DFT results

formula; symmetry; case; theory; remark; net magnetization [μB per atom]; measured
BeZnGa4SnGeP8; P-42m, no. 111; -; r2SCAN; -; 0.00; -
silver ruthenium oxide (Ag2Ru2O7); Fd-3m, no. 227; -; r2SCAN; -; 0.15; -
Ti4V3Co5 intermetallic; Amm2, no. 38; -; r2SCAN; -; 0.00; -
YFeF6; C2/m; (100) surface, 5.2 Å film; HSE06; -; 0.62; -
Lu2Co2Al intermetallic; Immm, no. 71; -; r2SCAN; -; 0.00; -
cesium sodium silver fluoride (Cs3NaAg2F9); P-3m1, no. 164; -; r2SCAN; -; 0.00; -
SrPdIO6; C2; -; r2SCAN; -; 0.00; -
neodymium cobalt germanide (NdCoGe2); Cmcm, no. 63; -; mBEEF; -; 0.83; -
spinel MnCr2S4; Fd-3m; -; r2SCAN; -; 0.86; saturation moment per atom = 0.181 μB (spinel, 4.2 K, at 10 kOe)
Y5Ru2 intermetallic; C2/c, no. 15; -; r2SCAN; -; 0.00; -
tantalum copper carbide (Ta2CuC); P63/mmc, no. 194; -; PBEsol; -; 0.00; -
Zn2Sn2As3P; C2, no. 5; -; r2SCAN+rVV10; -; 0.00; -
CdAlSbS; Cc, no. 9; -; r2SCAN+rVV10; -; 0.00; -
strontium iron aluminum oxide (Sr2FeAlO6); P4/mmm, no. 123; -; r2SCAN+U; -; 0.41; -
ilmenite-type ZnMnO3; -; -; PBEsol; -; 0.60; -
zirconium nickel antimonide (Zr3Ni3Sb4); I-43d, no. 220; -; r2SCAN; -; 0.00; -
nickel oxide (NiO); I4/m, no. 87; on the lattice of ZnO; BLYP; -; 1.00; -
K2Ac2IrO7; R-3c; -; r2SCAN; -; 0.00; -
silver cadmium fluoride (AgCdF4); I4/mcm, no. 140; -; r2SCAN; -; 0.00; -
sodium scandium plutonium selenide (Na3Sc2PuSe6); C2/m, no. 12; -; r2SCAN; -; 0.42; -
Zr3Ti2AlSi2N; Cmcm, no. 63; -; r2SCAN; the magnetic order is undecided; 0.11; -
GaBi; P4/nmm; -; r2SCAN+rVV10; -; 0.00; -
Na2Ni2MnO6; C2/m; -; r2SCAN+U; -; 0.00; -
pyrochlore Y2Mn2O7; -; -; r2SCAN; -; 0.55; saturation moment per atom = 0.4818 μB (powder, 5 K, magnetization versus field)